According to PET-OMAD-S (machine-learned potential), 2H-LiNbS2 has a volume per atom of 15.4 Å3/atom. When LiNbS2 (P63/mmc) is measured, the volume is 15.49 Å³/atom (diffraction).